Computed values

r2SCAN predicts that hexagonal TiB2 (at 4.5 GPa) has a resistivity from phonons at 300 K (in the basal plane) of 6.006 μΩ cm, a resistivity from phonons at 300 K (along c) of 7.577 μΩ cm, an electron-phonon coupling constant λ of 0.125 and an electrons' mean free path at 300 K of 39.71 nm. In experiments on TiB2 (P6/mmm) at ambient pressure, the resistivity is 6.6 μΩ cm (single crystal, 298 K, four-point ac impedance) and the resistivity is 6.5 μΩ cm (single crystal, along c, 293 K).
r2SCAN predicts that trigonal TiRhAl2 (space group P3m1) (on the lattice of TiAgAl2) (remark: doubtful) has a resistivity from phonons at 300 K (in the basal plane) of 114.6 μΩ cm, a resistivity from phonons at 300 K (along c) of 302.5 μΩ cm, an electron-phonon coupling constant λ of 2.013 and an electrons' mean free path at 300 K of 0.939 nm.
PBEsol gives tetragonal HfScN2 (space group P4/mmm) (1 + 1 superlattice) a resistivity from phonons at 300 K (in the basal plane) of 9.324 μΩ cm, a resistivity from phonons at 300 K (along c) of 9.139 μΩ cm, an electron-phonon coupling constant λ of 0.387 and an electrons' mean free path at 300 K of 11.71 nm.
r2SCAN gives bcc Ta (+3% biaxial strain in the (001) plane) a resistivity from phonons at 300 K (in the basal plane) of 18.64 μΩ cm, a resistivity from phonons at 300 K (along c) of 16.10 μΩ cm, an electron-phonon coupling constant λ of 1.155 and an electrons' mean free path at 300 K of 2.919 nm. In the lab, unstrained Ta (Im-3m) shows a resistivity of 13.1 μΩ cm (polycrystal, 293 K, handbook value) and an electron–phonon coupling constant of 0.69 (empirical, from tunnelling, Tc and specific heat). In the lab, unstrained Ta (body-centered cubic, Im-3m) shows a resistivity of 13.5 μΩ cm (293 K).
PBEsol gives C15 ZrMo2 (space group Fd-3m) (-2.4% biaxial strain in the (001) plane) a resistivity from phonons at 300 K (in the basal plane) of 13.23 μΩ cm, a resistivity from phonons at 300 K (along c) of 11.73 μΩ cm, an electron-phonon coupling constant λ of 0.292 and an electrons' mean free path at 300 K of 9.612 nm.
PBEsol gives 211 MAX phase Nb2AlC a resistivity from phonons at 300 K (in the basal plane) of 11.96 μΩ cm, a resistivity from phonons at 300 K (along c) of 56.46 μΩ cm, an electron-phonon coupling constant λ of 0.358 and an electrons' mean free path at 300 K of 8.921 nm. In the lab, it shows a resistivity of 39 μΩ cm (295 K) and a resistivity of 29 μΩ cm (300 K).
PBEsol gives NbTa3 (space group P4/mmm) (on the lattice of NbMo3) a resistivity from phonons at 300 K (in the basal plane) of 10.33 μΩ cm, a resistivity from phonons at 300 K (along c) of 10.01 μΩ cm, an electron-phonon coupling constant λ of 0.894 and an electrons' mean free path at 300 K of 4.306 nm.
PBEsol predicts that hexagonal HfMoN2 (space group P-6m2) (remark: doubtful) has a resistivity from phonons at 300 K (in the basal plane) of 126.5 μΩ cm, a resistivity from phonons at 300 K (along c) of 160.3 μΩ cm, an electron-phonon coupling constant λ of 2.304 and an electrons' mean free path at 300 K of 0.892 nm.
PBEsol gives B2 ZrRu (+1.5% biaxial strain in the (001) plane) a resistivity from phonons at 300 K (in the basal plane) of 7.145 μΩ cm, a resistivity from phonons at 300 K (along c) of 6.821 μΩ cm, an electron-phonon coupling constant λ of 0.176 and an electrons' mean free path at 300 K of 29.95 nm.
r2SCAN predicts that TaNbSi (space group P3m1) has a resistivity from phonons at 300 K (in the basal plane) of 18.36 μΩ cm, a resistivity from phonons at 300 K (along c) of 28.70 μΩ cm, an electron-phonon coupling constant λ of 0.439 and an electrons' mean free path at 300 K of 7.797 nm.
PBEsol gives tetragonal TaWMo (space group I4mm) a resistivity from phonons at 300 K (in the basal plane) of 3.407 μΩ cm, a resistivity from phonons at 300 K (along c) of 4.193 μΩ cm, an electron-phonon coupling constant λ of 0.168 and an electrons' mean free path at 300 K of 27.12 nm.
PBEsol gives hexagonal MoP (-0.8% uniaxial strain along [0001]) a resistivity from phonons at 300 K (in the basal plane) of 11.34 μΩ cm, a resistivity from phonons at 300 K (along c) of 8.172 μΩ cm, an electron-phonon coupling constant λ of 0.262 and an electrons' mean free path at 300 K of 11.31 nm.